First-principles data

crystal, symmetry, system, functional, remark, result, experiment
TbAu₂Si₂, I4/mmm, -, DFT (r2SCAN), -, bulk modulus 128 GPa, -
Cd₂Zn₂Se₃Te, C2, +1% isotropic strain within the (001) plane, hybrid DFT (HSE06), -, volume 27.6 Å³/atom, -
In₇GeIrO₈, F-43m, holes, HSE06 with spin–orbit coupling, -, Seebeck coefficient at 900 K (doping 1e+18 per cm³) 690 μV/K; Seebeck coefficient at 900 K (doping 1e+19 per cm³) 619 μV/K; Seebeck coefficient at 900 K (doping 1e+20 per cm³) 421 μV/K; Seebeck coefficient at 900 K (doping 1e+21 per cm³) 220 μV/K, -
Ni₂Zr₂Ge₃(110), Cmcm, 7.6-Å-thick slab, HISS, -, work function 3.57 eV, -
ZrNb4Mo5, P4/mmm, -, DFT (r2SCAN), -, elastic constant (C11) 346 GPa; elastic constant (C12) 143 GPa; elastic constant (C13) 133 GPa; elastic constant (C33) 336 GPa; elastic constant (C44) 41.7 GPa; elastic constant (C66) 41.0 GPa, -
BaNi3Si2, P63/mmc, -, DFT (r2SCAN), -, elastic constant (C11) 173 GPa; elastic constant (C12) 119 GPa; elastic constant (C13) 39.6 GPa; elastic constant (C33) 162 GPa; elastic constant (C44) 38.5 GPa, -
Na2CuRhO4, P2/m, -, DFT (r2SCAN), -, net moment 0.25 μB/atom, -
Pt₂TaTe₆, C2/m, -, r2SCAN+rVV10, -, density 8.924 g/cm³; mean distance to the nearest neighbour 2.719 Å; lattice constant a 14.16 Å; lattice constant b 3.948 Å; lattice constant c 9.113 Å; β of the conventional cell 102.5 °, -
Na₂AgPuBr₈, P2/m, -, r2SCAN+rVV10, -, nearest neighbours (Ag–Br) 2.57 Å; nearest neighbours (Pu–Br) 2.74 Å; nearest neighbours (Na–Br) 2.86 Å, -
barium indate (Ba₂In₂O₅), I-42m, -, DFT (r2SCAN), -, elastic constant (C11) 153 GPa; elastic constant (C12) 59.0 GPa; elastic constant (C13) 84.4 GPa; elastic constant (C33) 117 GPa; elastic constant (C44) 39.0 GPa; elastic constant (C66) 35.6 GPa, -
Zr4PdZn, I422, -, DFT (r2SCAN), -, field gradient Vzz (Zr) -6.45 ×10²¹ V/m²; field gradient's asymmetry (Zr) 0.51; quadrupole coupling size (Zr) 27.4 MHz; highest NQR line (Zr) 7.86 MHz; field gradient Vzz (Pd) -1.35 ×10²¹ V/m²; field gradient's asymmetry (Pd) 0.00, -
BaScHfAsSe₃(100), Pnma, -, the study of adsorption in HSE06 (starting from r2SCAN's structures), -, adsorption energy of CO by HSE06 -0.53 eV, -
gallium vanadate (GaVO₄), I-4, -, DFT (PBEsol), -, bulk modulus 9 GPa, -
WMo₂, C2/m, -, DFT (r2SCAN), -, plasma frequency 7.63 eV; rms Fermi velocity 8.45 ×10⁵ m/s; resistivity times mean free path 7.56 ×10⁻¹⁶ Ω m²; lowest plasma frequency 7.49 eV; highest plasma frequency 7.74 eV; resistivity times mean free path along best axis 7.18 ×10⁻¹⁶ Ω m², -
ordered MoSn₁.₅Ge₀.₅, Fmm2, keeping the Mo₂Sn₃Pb lattice, rSCAN, -, density of states within about 0.2 eV of the Fermi level 0.414 states/eV per atom, -
TiMoCo₄Ag₂, P-4m2, -, DFT (LDA), -, volume 12.4 Å³/atom, -
silver hexafluorotantalate (AgTaF₆), P4₂/mcm, -, DFT (r2SCAN), -, electron density of states mass 1.1 m_e; effective density of conduction states at 300 K 2.7e+19 per cm³; distance to the next conduction band 0.08 eV; hole mass 6.8 m_e; hole density of states mass 8.3 m_e; effective density of valence states at 300 K 6e+20 per cm³, -
Fd-3m Si(110) on Pnma Ca3SiO(100), -, -, r2SCAN+rVV10, -, work of separation 1.93 J/m²; shortest distance across 2.23 Å; interface dipole 2.78 eV, -
beryllium telluride (BeTe), P4₂/mnm, -, DFT (PBEsol), -, lowest optical phonon at the zone centre (negative if imaginary) 21.47 cm⁻¹, -
FeGa₂(PO₄)₃, C2, -, r2SCAN+U, -, elastic constant (C44) 29.7 GPa; elastic constant (C55) 31.5 GPa; elastic constant (C66) 18.8 GPa; elastic constant (C15) 4.3 GPa; elastic constant (C25) -3.1 GPa; elastic constant (C35) -1.6 GPa, -
C6H22N4OS3Sn, P-1, -, r2SCAN+rVV10, -, elastic constant (C45) 2.4 GPa; elastic constant (C46) 1.8 GPa; elastic constant (C56) -0.1 GPa, -
Mg7Mn5O12, P3m1, -, r2SCAN+U and HSE06, signs depend on the cell's orientation, piezoelectric strain coefficient (d15) 0.0 pC/N; piezoelectric strain coefficient (d22) 0.0 pC/N; piezoelectric strain coefficient (d31) 0.0 pC/N; piezoelectric strain coefficient (d33) 0.0 pC/N, -
CdTe₂, Pa-3, -, hybrid DFT (HSE06), -, calculated band gap 1.07 eV, "CdTe2 (Pa-3): band gap 1.08 eV (film, indirect gap)"
tetragonal silver indium sulfide, -, "S monovacancy (V_{S}), in the growth regime where the defect forms most readily", r2SCAN with HSE06 band edges, further charges may be stable, formation energy with Fermi level in mid gap 1.48 eV, -
Ca4Al3CrSiBO14, P1, -, r2SCAN+U, -, mean spins with what they induce (Cr) 2 μB, -
Mn₃NbO₈, Cc, -, r2SCAN+U, -, Curie Weiss temperature 33 K, -
LiY₂OsO₆, P2₁/c, -, DFT (r2SCAN), -, energy above hull 0.0 meV/atom; cohesive energy 6.23 eV/atom; density 6.87 g/cm³; formation energy with spin-orbit coupling -2.733 eV/atom, -
BaPd₂Al₂, P4/nmm, -, DFT (r2SCAN), -, shear modulus 15 GPa; Young's modulus 43 GPa, -
La3AtO7, Cmcm, -, r2SCAN shifted to the HSE06 gap with spin–orbit coupling, -, calculated onset above band gap 0.15 eV; onset of direct absorption at 10 per μm 2.36 eV; direct absorption at 589 nm 0.00 per μm; efficiency of an ideal solar cell 0.5 μm thick by direct absorption 15.7 %, -
InAlPAs, P3m1, +3% axial strain in the [1-100] direction, PET-OMAD-S+D3(BJ) (machine-learned potential), -, "energy relative to the unstrained cell 5.382 meV/atom; uniaxial stress, positive in tension 2.493 GPa", -
Ba2NiIrO6, Fm-3m, -, r2SCAN+U, -, bulk over shear modulus 1.88; longitudinal sound speed 5.56 km/s; transverse sound speed 3.10 km/s; mean sound speed 3.45 km/s; Debye temperature 437 K; minimum lattice thermal conductivity 1.2 W/(m K), -
KScO₂, R-3m, C on the O site (C_{O}), r2SCAN with HSE06 band edges, further charges may be stable, zero phonon line (electron capture at charge +4) 3.04 eV; relaxation energy (electron capture at charge +4) 2.10 eV; mean phonon energy (electron capture at charge +4) 21 meV; lower bound on the Huang Rhys factor (electron capture at charge +4) 97.7; classical barrier to nonradiative capture (electron capture at charge +4) 0.11 eV; emission peak if radiative (electron capture at charge +4) 0.95 eV, -